Computed values

| formula | symmetry | system | method | remark | result | measured |
|---|---|---|---|---|---|---|
| amorphous Sn66W18Ge16 oxide | - | - | r²SCAN+rVV10 | a learned potential made the glass | average BEC of Ge 3.64 e; average BEC of O -1.95 e; average BEC of Sn 4.16 e; average BEC of W 5.36 e | - |
| PtAg3 | Pm-3m | -1% uniaxial strain along [001] | DFT-PBEsol | without LO-TO splitting | top zone-centre optical mode 190 cm⁻¹ | - |
| Dy3CuGeS7 | P6_3 | at 600 K | DFT-r2SCAN | - | lattice contribution to the thermal conductivity 1.0 W/mK; κ_lat without phonon-isotope scattering 1.1 W/mK; phonon thermal conductivity for a grain size of 100 nm 0.87 W/mK; lattice thermal diffusivity αL 0.53 mm²/s; CV 1.99 MJ/(m³ K); heat-capacity-weighted anharmonic linewidth (% of frequency) 5.1 | - |
| BiMn2SnO6 | P1 | - | r²SCAN+U | - | cell volume per atom 12.6 Å3/atom | - |
| Ti3TaC | C2/m | neutral tantalum vacancy (VTa), 30-atom cell, from the pure elements | r²SCAN+SOC | doubtful: it includes the strain energy of another functional's geometry | E_f 2.59 eV | - |
| In3Al2NP4 | Cm | - | DFT-HSE06 | - | theoretical band gap 1.26 eV | - |
| Os2Si3 | Pbcn | - | MS2 | - | formation energy from the elements -0.28 eV per atom | formation enthalpy -49.5 kcal/mol, or -0.429 eV/atom (298 K) |
| W2MoSe6 | P-6m2 | - | r²SCAN+rVV10 | - | mass per unit volume 8.13 g/cc | - |
| Lu3AuO6 | P-1 | - | HSE12 | without LO-TO splitting | top zone-centre optical mode 691 cm⁻¹ | - |
| Ca2Au3Ga4Sn | P-4m2 | - | DFT-r2SCAN | - | plasma frequency 5.36 eV; vF,rms 7.99 ×10⁵ m/s; ρ·λ 14.1 ×10⁻¹⁶ Ω m²; minimum plasma frequency 4.37 eV; largest intraband plasma frequency 5.79 eV; figure of merit ρλ along the optimal transport axis 12.1 ×10⁻¹⁶ Ω m² | - |
| Ca2LuBiO6 | P2_1/c | - | DFT-r2SCAN | - | formation energy from the elements -2.68 eV per atom | - |
| CoPd3 | P4/mmm | +1% biaxial strain in the (001) plane | DFT-PBEsol | - | lattice constant a 2.723 Å; cell parameter along the c axis 7.414 Å; mass per unit volume 11.42 g/cc; average nearest-neighbor distance 2.612 Å; shortest Co–neighbor distance in the first coordination shell 2.575 Å; largest Co–ligand distance in the first coordination shell 2.723 Å | - |
| Ba3Sc2NbO9 | P-3m1 | - | DFT-r2SCAN | - | Curie point 138 K; molecular-field ordering temperature 230 K; paramagnetic Curie temperature θp 230 K; magnon band width 636 meV | - |
| CaSc2O4 | Fd-3m | scandium vacancy (VSc), in the growth that favours it most | r²SCAN with HSE06 band edges | - | defect formation energy E^f for a mid-gap Fermi level 2.05 eV | - |
| BaSiO3 | C2/c | at 600 K | DFT-r2SCAN | - | phonon frequency below which 50% of the heat is carried for a grain size of 100 nm 49 cm⁻¹; phonon frequency below which 90% of the heat is carried for a grain size of 100 nm 192 cm⁻¹ | - |
| CaTiIr2Si | I-4m2 | - | DFT-r2SCAN | - | density of electronic states at εF 0.66 per eV per atom | - |
| Fm-3m Ir(110) on Pnma GeSe(100) | - | - | r²SCAN+rVV10 with HSE06 band edges | this method failed a lab check: a barrier's change between two metals on one substrate | n-type barrier height 0.56 eV; p-type barrier height 0.77 eV | - |
| CmSI | R-3m | - | r²SCAN+rVV10 | - | convex hull distance ΔE_hull 0.0 meV per atom; cohesive energy Ec 4.85 eV per atom; mass per unit volume 6.91 g/cc; M_tot 0.00 μB per formula unit; DFT+SOC formation energy -1.930 eV per atom | - |
| Cr2RuIr5 | Amm2 | - | DFT-r2SCAN | - | plasma frequency 5.94 eV; vF,rms 4.98 ×10⁵ m/s; ρ·λ 7.61 ×10⁻¹⁶ Ω m²; minimum plasma frequency 5.61 eV; largest intraband plasma frequency 6.51 eV; figure of merit ρλ along the optimal transport axis 6.31 ×10⁻¹⁶ Ω m² | - |
| Ni3Si (100) [Pm-3m] grown on Y2SiO5 (20-1) [C2/c] | - | - | r²SCAN+rVV10 | this method failed a lab check: work of separation | ideal work of separation 1.49 J/m2 | - |
| Ga3Al2P3Sb2 | R3m | - | DFT-PBEsol | - | Debye temperature from elastic wave velocities 344.2 K | - |
| Ti2CN | P3m1 | - | WC | doubtful: it includes the strain energy of another functional's geometry | relative energy taking the P-3m1 atomic ordering with 33% unlike-species pairs as zero 7.038 meV per atom | - |
| CuAlO2 (10-10) [P6_3/mmc] grown on TiO2 (100) [P4_2/mnm] | - | - | r²SCAN+rVV10 | - | ideal work of separation 1.52 J/m2; shortest interatomic distance across the interface 1.81 Å; interfacial dipole energy -0.946 eV | - |
| Ba3Al4O9 | P-1 | - | DFT-r2SCAN | - | mean force-constant self-term for Ba 106 N/m; mean force-constant self-term for Al 454 N/m; mean force-constant self-term for O 239 N/m | - |
| NaRuPb2O6 | R3 | - | DFT-r2SCAN | doubtful: two programs disagree under PBEsol | average nearest-neighbor distance 2.046 Å; cell parameter along the c axis 14.64 Å; mean distance d_avg of the 6 nearest atoms from the Ru site 1.944 Å | - |
| Nb4W3Mo | Pmmm | - | DFT-r2SCAN | - | interband contribution to ε2 at 0.5 eV 47; interband contribution to ε2 at 0.75 eV 29; interband contribution to ε2 at 1 eV 25; interband contribution to ε2 at 1.25 eV 24; interband contribution to ε2 at 1.5 eV 26; interband contribution to ε2 at 2 eV 18 | - |
| ScInW2O8 | P-3m1 | - | GW (G₀W₀@r²SCAN) | - | theoretical smallest direct gap 6.750 eV | - |
| RbLiPuTe3 | Cmcm | - | r²SCAN+rVV10 | - | effective mass of electrons 3.80 m_0 | - |
| CrSi2 | P4/mmm | - | DFT-PBEsol | not the ground state | cell volume per atom 13.3 Å3/atom | CrSi2 (P6422): volume 12.02 Å³/atom (diffraction) |
| VMnIr6 | P-6m2 | - | DFT-r2SCAN | - | net spin moment 0.00 μB per atom | - |
| SrScO | P2/m | - | DFT-PBEsol | the magnetic order is undecided | net spin moment 0.02 μB per atom | - |
| MgZn2P2 | P-3m1 | - | DFT-r2SCAN | - | mean force-constant self-term for Mg 46 N/m; mean force-constant self-term for Zn 90 N/m; mean force-constant self-term for P 134 N/m | - |